hybrid DFT (HSE06) predicts that kesterite Cu2ZnSnSe4 in I-4 has a formation enthalpy of -0.53 eV atom⁻¹. As measured, it has a formation enthalpy of -392 kJ/mol (calorimetry of direct synthesis from the elements). DFT-PBEsol gives Al6PN5 in P31m a static ε<sub>r</sub> of 10.8. hybrid DFT (HSE06) gives barium carbodiimide (BaCN<sub>2</sub>) in R-3m a calculated lowest direct bandgap of 5.07 eV. DFT (LDA) gives WMoN in R3m a formation enthalpy of -0.62 eV atom⁻¹. r2SCAN+rVV10 gives ordered Sn<sub>0.5</sub>Ge<sub>0.5</sub>Br<sub>2</sub> in Pnna a total magnetic moment per atom of 0.00 μ_B/atom. DFT (r2SCAN) predicts that Cs2 F6 Li1 Sc1 in Fm-3m has a D<sub>calc</sub> of 4.44 g/cm^3 and a cohesive energy of 4.78 eV atom⁻¹. DFT (r2SCAN) predicts that Co1 Si1 Zr1 in Pnma has a D<sub>calc</sub> of 6.68 g/cm^3, an energy relative to competing phases of -37 meV/atom, a cohesive energy of 5.84 eV atom⁻¹ and a density of states at the Fermi level of 0.45 per eV per atom. r2SCAN+rVV10 predicts that Ac1 As1 Se1 in P2<sub>1</sub>/m has a total magnetic moment per atom of 0.00 μ_B/atom.